Calculated properties

K2NaLuP2 [Ibam] | r²SCAN+rVV10 | hole effective mass along [001]: 0.65 m_0 | effective mass of holes in the a direction: 1.1 m_0 | m$_{h}$* along b: 34 m_0
C$_{9}$H$_{24}$CoNP$_{2}$S [#2] | r²SCAN+rVV10 | main component V$_{zz}$ of the EFG tensor at N: -3.24 ×10²¹ V/m² | η of the EFG at N: 0.55 | N quadrupolar coupling constant C$_{Q}$ (absolute value): 1.60 MHz | highest nuclear quadrupole resonance frequency of nitrogen: 1.42 MHz | main component V$_{zz}$ of the EFG tensor at Co: 4.74 ×10²¹ V/m² | η of the EFG at Co: 0.58
Zr$_{5}$FeRh$_{2}$ [#55], Mössbauer hyperfine parameters of 57Fe | r²SCAN | Fe isomer shift δ (vs. α-Fe): -0.70 mm/s | quadrupole splitting ΔE$_{Q}$ of Fe: 2.37 mm/s | main component V$_{zz}$ of the EFG tensor at Fe: 13.8 ×10²¹ V/m² | η of the EFG at Fe: 0.43
Cd$_{2}$Sn$_{2}$As$_{2}$BiSb [#5] | r²SCAN | min. optical phonon freq. at Γ (imag. as negative): 33.93 cm⁻¹
Al2SiTe [I-42d], interstitial Te | r²SCAN+rVV10 with HSE06 band edges | (0/2+) level relative to the valence band maximum: 0.45 eV | (0/2+) level's depth below the conduction band minimum: 1.13 eV | (2-/0) level relative to the valence band maximum: 1.44 eV | (2-/0) level's depth below the conduction band minimum: 0.14 eV
CaBiO$_{2}$Br [#11] | r²SCAN shifted to the HSE06 gap | static refractive index n(0): 2.01 | high-frequency dielectric constant ε$_{∞}$: 4.02 | n(589 nm): 2.06 | Δn(λ → ∞): 0.098 | Δn(589 nm): 0.109 | Abbe number (ν$_{d}$): 25
C$_{12}$H$_{11}$NO$_{3}$S$_{2}$ [#2] | r²SCAN+rVV10 | main component V$_{zz}$ of the EFG tensor at N: -4.19 ×10²¹ V/m² | η of the EFG at N: 0.10 | N quadrupolar coupling constant C$_{Q}$ (absolute value): 2.07 MHz | highest nuclear quadrupole resonance frequency of nitrogen: 1.60 MHz
ScMg$_{3}$ [#123] | r²SCAN | C11: 74.7 GPa | C12: 17.1 GPa | C13: 40.1 GPa | C33: 49.3 GPa | C44: 50.9 GPa | C66: 20.5 GPa
Zn4TeSe3 [P-43m], Te vacancy, in the growth that favours it most | r²SCAN+rVV10 with HSE06 band edges (remark: further charges may be stable) | formation energy with the Fermi level at midgap: 2.30 eV
TiCrIrAl [#216] | r²SCAN | nearest-neighbour bond length d(Cr–Al): 2.63 Å | nearest-neighbour bond length d(Ti–Cr): 2.63 Å | nearest-neighbour bond length d(Ti–Ir): 2.63 Å
K$_{2}$Cu$_{3}$Se$_{3}$ [#63] | r²SCAN+rVV10 | reflectance contrast between polarisations at 633 nm: 12 points
Eu2ZnGe2OS6 [P-421m], on the r2SCAN structure | PBE0 | calculated energy gap: 2.59 eV; vs lab value: band gap = 2.35 eV (powder, diffuse reflectance)
K$_{2}$AgGeBr$_{5}$ [#36] | r²SCAN+rVV10 shifted to the HSE06 gap | refractive index n along [100] at λ = 589 nm: 2.09 | refractive index along the b axis at 589 nm: 2.05 | refractive index along the c axis at 589 nm: 2.05
C$_{4}$H$_{8}$Br$_{2}$N$_{4}$ [#14] | r²SCAN+rVV10 | m$_{e}$*: 4.80 m_0
SrCa$_{2}$LaS$_{4}$ [#10] | r²SCAN | N_4d(E$_{F}$) of Sr in states/(eV·Sr atom): 0.28 | N_3d(E$_{F}$) of Ca in states/(eV·Ca atom): 0.24 | N_5d(E$_{F}$) of La in states/(eV·La atom): 0.94 | N_4f(E$_{F}$) of La in states/(eV·La atom): 0.11 | N_3p(E$_{F}$) of S in states/(eV·S atom): 0.035
ZrPtH [#129] | r²SCAN | bulk resistivity times mean free path along the axis where the product is largest: 15.6 ×10⁻¹⁶ Ω m²